| Formula | Space group | System | experiment | Method | Remark | Result |
|---|---|---|---|---|---|---|
| La5Rh2Au | Fmmm | neutral Rh monovacancy (site 1 of 2), 32-atom simulation cell | - | DFT-PBEsol | - | density of states within about 0.4 eV of the Fermi level 1.181 states/eV per atom |
| SrLaInO4 | Pca21 | La monovacancy | - | r2SCAN with HSE06 band edges | - | transition level above valence band (+3/+1) 0.10 eV; transition level below conduction band (+3/+1) 4.21 eV; transition level above valence band (+1/0) 0.84 eV; transition level below conduction band (+1/0) 3.47 eV; transition level above valence band (-2/-3) 1.31 eV; transition level below conduction band (-2/-3) 3.00 eV |
| BeMg2Se2Te | P3m1 | - | - | hybrid DFT (HSE06) | - | calculated band gap 3.16 eV |
| Sc6NpO12 | R-3 | - | - | r2SCAN+U | - | mean Bader basin volume (Sc) 8.6 Å³; mean Bader basin volume (Np) 13.8 Å³; mean Bader basin volume (O) 13.3 Å³ |
| AgCuNiF6 | P-31c | - | - | r2SCAN+U | - | distance to the next valence band of its spin 0.00 eV |
| Hf3Ni2Pd2P4 | Pm | - | - | DFT (r2SCAN) | - | nearest neighbours (Ni–P) 2.27 Å; nearest neighbours (Pd–P) 2.40 Å; nearest neighbours (Hf–P) 2.50 Å |
| Al5P2AsSb2 | Imm2 | under an applied pressure of 1.5 GPa | - | hybrid DFT (HSE06) | - | calculated smallest direct gap 1.520 eV |
| ZnSnAsP | I212121 | - | - | HSE06 + SOC | - | undoped Seebeck coefficient with scattering by density of states (600 K) -944 μV/K; undoped Seebeck coefficient with scattering by density of states (900 K) -625 μV/K |
| Li2La2Ti3O10 | I4/mmm | (101) surface, ending in half a plane of O over La | - | DFT (r2SCAN) | - | tensile surface stress averaged over directions 1.0 N/m |
| columbite MgNb2O6 | - | O monovacancy, Wyckoff position 8d at (0.08, 0.12, 0.59) | - | hybrid DFT (HSE06) | further charges may be stable | zero phonon line (hole capture at charge +1) 3.66 eV; relaxation energy (hole capture at charge +1) 1.23 eV; mean phonon energy (hole capture at charge +1) 78 meV; lower bound on the Huang Rhys factor (hole capture at charge +1) 15.8; classical barrier to nonradiative capture (hole capture at charge +1) 1.21 eV; emission peak if radiative (hole capture at charge +1) 2.43 eV |
| Cm4VO4Se4 | C2/m | - | - | DFT (r2SCAN) | - | electron mass (along b) 9.1 m_e; electron mass (along c) 13 m_e |
| Hf4O | Fdd2 | - | - | DFT (r2SCAN) | - | mean Bader charge (Hf) 0.38 e; mean Bader charge (O) -1.51 e |
| C16H14CdN4O2Se2 | P21/c | - | - | r2SCAN+rVV10 | - | gap slope with pressure -106 meV/GPa; calculated gap slope with log volume 1.07 eV; calculated least direct gap slope with log volume 0.82 eV; hydrostatic bulk modulus 10.1 GPa |
| zincite (ZnO) | - | Ag incorporated on the Zn sublattice neighboring a H interstitial defect | - | hybrid DFT (HSE06) | - | binding energy (positive if they attract) (Ag_Zn(0) + H_i(+1) → Ag_Zn–H_i(+1)) 0.64 eV; binding energy (positive if they attract) (Ag_Zn(-1) + H_i(+1) → Ag_Zn–H_i(0)) 1.19 eV |
| aluminum impurity on the Si site at a rough Si(001)/SiO2 interface | - | 1.69·10¹⁴ at./cm² | - | DFT (r2SCAN) | a nearly equal site gives another shift; energies inside the insulator are largely the cost of charging the slab; an idealized interface; this method failed its lab check | energy relative to the main interface site (in place of Si, in the interior of Si) 0.93 eV; energy relative to the main interface site (in place of Si, in the sixth atomic layer of Si) 0.91 eV; energy relative to the main interface site (in place of Si, in the third atomic layer of Si) 0.71 eV; energy relative to the main interface site (in place of Si, in the interface) 0.19 eV; energy relative to the main interface site (in place of Si, in the first atomic layer of Si) 0.00 eV; energy relative to the main interface site (in place of Si, in the interior of SiO2) 2.04 eV |
| black P | Cmce | - | linear thermal expansion coefficient 8.47 10⁻⁶/K (A17 orthorhombic, 298 to 750 K, synchrotron powder XRD); P (white phosphorus, I-43m): Grüneisen parameter 1.28 (derived from expansion, compressibility and heat capacity) | r2SCAN+rVV10 | - | mean linear thermal expansion at 300 K 7.3 ppm/K; mean linear thermal expansion from 300 to 1000 K 7.7 ppm/K; fully quasi harmonic thermal expansion at 300 K 7.6 ppm/K; electrons part of thermal expansion -0.1 ppm/K; mean Gruneisen parameter at 300 K 0.31; thermal pressure at 300 K 0.54 MPa/K |